First-principles data

Compound & Space group & experiment & Theory & Remark & Result \\
\hline
AuAg & P-6m2, #187 & Au0.5Ag0.5 (alloy, Fm-3m): linear thermal expansion coefficient 16.4 10⁻⁶/K (273 to 373 K, weighing in water at several temperatures) & PET-OMAD-S (machine-learned potential) & - & lowest ω_opt(Γ) (< 0 if imaginary) 63.41 1/cm; average linear thermal expansion coefficient at 300 K 11.72 ×10⁻⁶ K⁻¹; in-plane (⊥ c) coefficient of linear thermal expansion at 300 K 24.21 ×10⁻⁶ K⁻¹; linear thermal expansion coefficient parallel to the c axis at 300 K -13.25 ×10⁻⁶ K⁻¹; Grüneisen constant γ at 300 K 2.039; constant-pressure heat capacity at 300 K 49.82 J/(mol K) \\
La3SnO & Pm-3m, #221 & - & PET-OMAD-S (machine-learned potential) & - & lowest ω_opt(Γ) (< 0 if imaginary) 76.82 1/cm; average linear thermal expansion coefficient at 300 K 12.44 ×10⁻⁶ K⁻¹; Grüneisen constant γ at 300 K 1.619; constant-pressure heat capacity at 300 K 121.25 J/(mol K); 298.15 K entropy 223.00 J/(mol K) \\
C15 TaV2 & Fd-3m & - & DFT-r2SCAN & - & lowest ω_opt(Γ) (< 0 if imaginary) 147.3 1/cm; average linear thermal expansion coefficient at 300 K 6.737 ×10⁻⁶ K⁻¹; Grüneisen constant γ at 300 K 1.587; constant-pressure heat capacity at 300 K 72.18 J/(mol K); 298.15 K entropy 91.44 J/(mol K) \\
ZrAl2Si & I4/mmm & - & DFT-r2SCAN & - & lowest ω_opt(Γ) (< 0 if imaginary) 102.7 1/cm; average linear thermal expansion coefficient at 300 K 11.04 ×10⁻⁶ K⁻¹; in-plane (⊥ c) coefficient of linear thermal expansion at 300 K 8.102 ×10⁻⁶ K⁻¹; linear thermal expansion coefficient parallel to the c axis at 300 K 16.93 ×10⁻⁶ K⁻¹; Grüneisen constant γ at 300 K 1.723; constant-pressure heat capacity at 300 K 91.64 J/(mol K) \\
MgGa3 & Pm-3m, #221 & - & PET-OMAD-S (machine-learned potential) & - & lowest ω_opt(Γ) (< 0 if imaginary) 89.84 1/cm; average linear thermal expansion coefficient at 300 K 19.09 ×10⁻⁶ K⁻¹; Grüneisen constant γ at 300 K 1.358; constant-pressure heat capacity at 300 K 98.92 J/(mol K); 298.15 K entropy 171.36 J/(mol K) \\
Hf3ZrN & Pm-3m, #221 & - & DFT-PBEsol & - & lowest ω_opt(Γ) (< 0 if imaginary) 119.5 1/cm; average linear thermal expansion coefficient at 300 K 6.065 ×10⁻⁶ K⁻¹; Grüneisen constant γ at 300 K 1.326; constant-pressure heat capacity at 300 K 115.40 J/(mol K); 298.15 K entropy 168.50 J/(mol K) \\
BeCd2S3 & I-4m2, #119 & - & PET-OMAD-S (machine-learned potential) & - & lowest ω_opt(Γ) (< 0 if imaginary) 48.43 1/cm; average linear thermal expansion coefficient at 300 K 6.057 ×10⁻⁶ K⁻¹; Grüneisen constant γ at 300 K 0.711; constant-pressure heat capacity at 300 K 132.24 J/(mol K); 298.15 K entropy 177.12 J/(mol K) \\
W2IrRh & Cmmm, #65 & - & PET-OMAD-S (machine-learned potential) & - & lowest ω_opt(Γ) (< 0 if imaginary) 73.45 1/cm; average linear thermal expansion coefficient at 300 K 5.774 ×10⁻⁶ K⁻¹; Grüneisen constant γ at 300 K 1.930; constant-pressure heat capacity at 300 K 96.52 J/(mol K); 298.15 K entropy 140.80 J/(mol K) \\
SrZn2As2 & P-3m1, #164 & - & DFT-PBEsol & - & lowest ω_opt(Γ) (< 0 if imaginary) 57.91 1/cm; average linear thermal expansion coefficient at 300 K 13.99 ×10⁻⁶ K⁻¹; in-plane (⊥ c) coefficient of linear thermal expansion at 300 K 12.23 ×10⁻⁶ K⁻¹; linear thermal expansion coefficient parallel to the c axis at 300 K 17.52 ×10⁻⁶ K⁻¹; Grüneisen constant γ at 300 K 1.410; constant-pressure heat capacity at 300 K 121.85 J/(mol K) \\
beta-ZrSi & Cmcm & ZrSi (phase not stated): linear thermal expansion coefficient 8.3 10⁻⁶/K & PET-OMAD-S (machine-learned potential) & - & lowest ω_opt(Γ) (< 0 if imaginary) 150.9 1/cm; average linear thermal expansion coefficient at 300 K 8.428 ×10⁻⁶ K⁻¹; Grüneisen constant γ at 300 K 1.589; constant-pressure heat capacity at 300 K 44.52 J/(mol K); 298.15 K entropy 49.16 J/(mol K) \\
GaAl2P3 & Imm2, #44 & - & PET-OMAD-S (machine-learned potential) & - & lowest ω_opt(Γ) (< 0 if imaginary) 106.8 1/cm; average linear thermal expansion coefficient at 300 K 3.398 ×10⁻⁶ K⁻¹; Grüneisen constant γ at 300 K 0.482; constant-pressure heat capacity at 300 K 126.96 J/(mol K); 298.15 K entropy 140.82 J/(mol K) \\
platinum ditelluride (PtTe2) & Pa-3, #205 & PtTe2 (P-3m1): standard entropy 120.9 J/(mol K) (single crystal, 298 K); PtTe2 (moncheite, P-3m1): heat capacity 75.4 J/(mol K) (298 K) & DFT-PBEsol & - & lowest ω_opt(Γ) (< 0 if imaginary) 48.59 1/cm; constant-pressure heat capacity at 300 K 74.13 J/(mol K); 298.15 K entropy 134.64 J/(mol K) \\
ordered In0.5Ga0.5Se & Pmn21, #31 & - & DFT-PBEsol & - & lowest ω_opt(Γ) (< 0 if imaginary) 43.83 1/cm; average linear thermal expansion coefficient at 300 K 4.943 ×10⁻⁶ K⁻¹; Grüneisen constant γ at 300 K 0.230; constant-pressure heat capacity at 300 K 47.90 J/(mol K); 298.15 K entropy 79.30 J/(mol K) \\
ordered Mg0.4Cd0.6S & I-4m2, #119 & - & DFT-PBEsol & - & lowest ω_opt(Γ) (< 0 if imaginary) 44.40 1/cm; average linear thermal expansion coefficient at 300 K 2.530 ×10⁻⁶ K⁻¹; Grüneisen constant γ at 300 K 0.289; constant-pressure heat capacity at 300 K 45.36 J/(mol K); 298.15 K entropy 65.74 J/(mol K) \\
TaPt & Pmma, #51 & - & DFT-PBEsol & - & lowest ω_opt(Γ) (< 0 if imaginary) 68.17 1/cm; average linear thermal expansion coefficient at 300 K 7.388 ×10⁻⁶ K⁻¹; Grüneisen constant γ at 300 K 2.344; constant-pressure heat capacity at 300 K 50.00 J/(mol K); 298.15 K entropy 76.86 J/(mol K) \\
CrMn2Si & Fm-3m & - & DFT-r2SCAN & - & lowest ω_opt(Γ) (< 0 if imaginary) 200.8 1/cm; average linear thermal expansion coefficient at 300 K 7.394 ×10⁻⁶ K⁻¹; Grüneisen constant γ at 300 K 1.896; constant-pressure heat capacity at 300 K 88.16 J/(mol K); 298.15 K entropy 84.72 J/(mol K) \\
TiSeTe & F-43m, #216 & - & DFT-r2SCAN & - & lowest ω_opt(Γ) (< 0 if imaginary) 77.78 1/cm; average linear thermal expansion coefficient at 300 K 14.68 ×10⁻⁶ K⁻¹; Grüneisen constant γ at 300 K 1.112; constant-pressure heat capacity at 300 K 73.26 J/(mol K); 298.15 K entropy 114.48 J/(mol K) \\
Ta2V & I4/mmm, #139 & - & DFT-r2SCAN & - & lowest ω_opt(Γ) (< 0 if imaginary) 136.5 1/cm; average linear thermal expansion coefficient at 300 K 7.133 ×10⁻⁶ K⁻¹; Grüneisen constant γ at 300 K 1.697; constant-pressure heat capacity at 300 K 75.57 J/(mol K); 298.15 K entropy 113.79 J/(mol K) \\
ScSbO4 & Cmmm & - & PET-OMAD-S (machine-learned potential) & - & lowest ω_opt(Γ) (< 0 if imaginary) 69.99 1/cm; average linear thermal expansion coefficient at 300 K 5.288 ×10⁻⁶ K⁻¹; Grüneisen constant γ at 300 K 1.036; constant-pressure heat capacity at 300 K 113.28 J/(mol K); 298.15 K entropy 106.32 J/(mol K) \\
NbVMn2 & Fm-3m, #225 & - & DFT-r2SCAN & doubtful: a missing or small moment may come from starting with too little spin, or none & lowest ω_opt(Γ) (< 0 if imaginary) 248.1 1/cm; average linear thermal expansion coefficient at 300 K 5.872 ×10⁻⁶ K⁻¹; Grüneisen constant γ at 300 K 1.477; constant-pressure heat capacity at 300 K 90.68 J/(mol K); 298.15 K entropy 95.44 J/(mol K) \\
Ba2MgTeO6 & Fm-3m, #225 & - & PET-OMAD-S (machine-learned potential) & - & lowest ω_opt(Γ) (< 0 if imaginary) 103.6 1/cm; average linear thermal expansion coefficient at 300 K 12.14 ×10⁻⁶ K⁻¹; Grüneisen constant γ at 300 K 1.764; constant-pressure heat capacity at 300 K 207.3 J/(mol K); 298.15 K entropy 230.8 J/(mol K) \\
K3Cu3As2 & R-3m, #166 & - & DFT-PBEsol & - & lowest ω_opt(Γ) (< 0 if imaginary) 67.56 1/cm; average linear thermal expansion coefficient at 300 K 30.80 ×10⁻⁶ K⁻¹; in-plane (⊥ c) coefficient of linear thermal expansion at 300 K 41.94 ×10⁻⁶ K⁻¹; linear thermal expansion coefficient parallel to the c axis at 300 K 8.530 ×10⁻⁶ K⁻¹; Grüneisen constant γ at 300 K 1.508; constant-pressure heat capacity at 300 K 200.16 J/(mol K) \\
ordered Sc0.6Al0.4N & Immm, #71 & - & DFT-PBEsol & - & lowest ω_opt(Γ) (< 0 if imaginary) 142.4 1/cm; average linear thermal expansion coefficient at 300 K 8.767 ×10⁻⁶ K⁻¹; Grüneisen constant γ at 300 K 1.986; constant-pressure heat capacity at 300 K 36.96 J/(mol K); 298.15 K entropy 28.92 J/(mol K) \\
HfSn3O8 & C2/m, #12 & - & PET-OMAD-S (machine-learned potential) & - & lowest ω_opt(Γ) (< 0 if imaginary) 67.15 1/cm; average linear thermal expansion coefficient at 300 K 3.956 ×10⁻⁶ K⁻¹; Grüneisen constant γ at 300 K 0.864; constant-pressure heat capacity at 300 K 229.8 J/(mol K); 298.15 K entropy 229.6 J/(mol K) \\